orthorhombic TiPaLiSe<sub>4</sub> (space group Imma) by r2SCAN+rVV10 -> net moment 0.29 μB/atom
MoBr2Cl2 (space group C2/m) by HSE06 -> net moment 0.20 μB/atom
trigonal Eu<sub>2</sub>O<sub>2</sub>S (space group P-3m1), (10-11) surface plane, 11.9 Å film by HSE06 -> net moment 2.40 μB/atom
tetragonal PtPd<sub>2</sub>Ni (space group P4/mmm) by r2SCAN -> net moment 0.47 μB/atom
tetragonal NiNb (space group P4/mmm), on the lattice of VNi by MS2 -> net moment 0.02 μB/atom
tetragonal AuVTi<sub>2</sub> (space group P4/mmm) by r2SCAN -> net moment 0.00 μB/atom
rhombohedral GaZnAsS (space group R3m) by r2SCAN -> net moment 0.00 μB/atom
Mn3AsCl2Br (space group Pm), -0.5% biaxial strain in the (010) plane by r2SCAN -> net moment 2.11 μB/atom
monoclinic strontium iron niobate (space group C2/m), +2.4% uniaxial strain along [010], other dimensions held by r2SCAN+rVV10 (remark: not the ground state) -> net moment 0.50 μB/atom
rhombohedral MoCrO<sub>3</sub> (space group R-3) by r2SCAN+U -> net moment 0.00 μB/atom
FeZn3 (space group R-3m) by r2SCAN -> net moment 0.00 μB/atom
MgGe4S2 (space group P-3m1) by HSE06+D3 -> net moment 0.00 μB/atom
cubic RhMn (space group Pm-3m), +2.4% biaxial strain in the (110) plane by HSEsol -> net moment 2.44 μB/atom
Y6Sc2Zn (space group P42/mnm) by r2SCAN -> net moment 0.00 μB/atom
Ti5Zn4Ga (space group P4/mmm) by r2SCAN -> net moment 0.27 μB/atom
dinickel silicide, (100)-oriented slab, about 8 Å thick, with Co for the outermost Ni by SCAN+rVV10 -> net moment 0.14 μB/atom
tetragonal perovskite monostrontium ruthenate (space group I4/mcm), +1% biaxial strain in the (110) plane by LDA -> net moment 0.28 μB/atom; vs expt.: unstrained SrRuO3 (perovskite): saturation moment per atom = 0.32 μB (approximate, ground state)
tetragonal SnHg<sub>2</sub>SiAs<sub>4</sub> (space group I-4) by r2SCANh -> net moment 0.00 μB/atom
cubic ZrAlSr<sub>2</sub>O<sub>6</sub> (space group Fm-3m) by r2SCAN -> net moment 0.10 μB/atom
monoclinic Si<sub>3</sub>F<sub>10</sub> (space group C2) by HSE06 -> net moment 0.00 μB/atom
hexagonal barium zinc orthosilicate (space group P6<sub>3</sub>) by r2SCAN -> net moment 0.00 μB/atom
triclinic Al<sub>6</sub>Mg<sub>9</sub>Na<sub>8</sub>SiP<sub>16</sub> (space group P1) by HSEsol -> net moment 0.00 μB/atom
tetragonal PdPtCo<sub>2</sub> (space group P4/mmm) by r2SCAN+SOC -> net moment 1.23 μB/atom
orthorhombic PtCoMoV (space group Pmmm) by r2SCAN -> net moment 0.00 μB/atom
A15 elemental iron by LDA -> net moment 1.84 μB/atom; vs expt.: Fe (Im-3m): saturation moment per atom = 2.221 μB
orthorhombic IrRu<sub>3</sub>V<sub>4</sub> (space group Pmmm) by r2SCAN -> net moment 0.53 μB/atom
rhombohedral ordered In<sub>0.5</sub>Ga<sub>0.5</sub>Se (space group R3m) by r2SCAN+rVV10 -> net moment 0.00 μB/atom
monoclinic OsS<sub>2</sub>Br<sub>12</sub> (space group C2/m) by HSE06 -> net moment 0.13 μB/atom
monoclinic VNiRbS<sub>3</sub> (space group P2<sub>1</sub>/m) by r2SCAN -> net moment 0.04 μB/atom
trigonal NpPbTlCl<sub>6</sub> (space group P-31c) by r2SCAN+U -> net moment 0.44 μB/atom
monoclinic Am<sub>2</sub>Al<sub>2</sub>SiO<sub>7</sub> (space group P2<sub>1</sub>) by r2SCAN -> net moment 1.17 μB/atom
MnCoRuGe (space group F-43m) by r2SCAN -> net moment 0.00 μB/atom; vs expt.: MnCoRuGe (alloy, Fm-3m): saturation moment per atom = 1.025 μB (5 K, VSM magnetisation isotherm up to 40 kOe)